- Be2Si2BiSb3 (No. 5): SCAN (remark: doubtful: it includes the strain energy of another functional's geometry) E_form 0.14 eV atom⁻¹
- YMg3AsP2 (No. 186): r2SCAN+rVV10 E_form -1.06 eV atom⁻¹
- Ti3MoCo2 (No. 42): HSE06 (remark: doubtful: it includes the strain energy of another functional's geometry) E_form 0.03 eV atom⁻¹
- V6WCr (No. 65): r2SCAN E_form 0.01 eV atom⁻¹
- HfPtMn (No. 107): PET-OMat-S (machine-learned potential) E_form -0.54 eV atom⁻¹
- Cr3Ir7 (No. 12), NSP calculation: r2SCAN E_form -0.09 eV atom⁻¹
- orthorhombic strontium plumbate: r2SCAN E_form -1.93 eV atom⁻¹ [experiment: formation enthalpy -949.4 kJ/mol (powder, 298.15 K, isoperibol solution calorimetry in 6M HCl)]
- D022 VPd3: r2SCAN E_form -0.28 eV atom⁻¹
- TiZrTaSe6 (No. 156): LDA (remark: doubtful: it includes the strain energy of another functional's geometry) E_form -1.06 eV atom⁻¹
- LaOs2Cd2C (No. 123): r2SCAN E_form 0.08 eV atom⁻¹
- LiMgFeO3 (No. 44): r2SCAN+U E_form -2.31 eV atom⁻¹
- LaHo3(OH)12 (No. 174): r2SCAN E_form -2.10 eV atom⁻¹